DFT results

orthorhombic TiSn$_3$O$_8$ in Immm
functional: r2SCAN
thermal pressure at 300 K (a): 3.4 MPa/K
thermal pressure at 300 K (b): 2.2 MPa/K
thermal pressure at 300 K (c): 2.8 MPa/K

orthorhombic ErCoGe in Pnma
functional: r2SCAN
remark: metallic, and in good metals electrons carry most of the heat
bulk over shear modulus: 1.44
longitudinal sound speed: 4.49 km/s
transverse sound speed: 2.70 km/s
mean sound speed: 2.98 km/s
Debye temperature: 344 K
minimum lattice thermal conductivity: 0.83 W/(m K)

monoclinic CH$_6$N$_2$ in P2$_1$/c
functional: r2SCAN+rVV10
hole mass (along b): 1.4 m_e
hole mass (at 2° from c): 2.8 m_e
hole mass (at 2° from the normal to the bc plane): 22 m_e

rhombohedral KYS$_2$ in R$\bar{3}$m
functional: r2SCAN+rVV10
volume: 25 Å³ per atom
observed: volume = 25.54 Å³/atom (293 K, diffraction)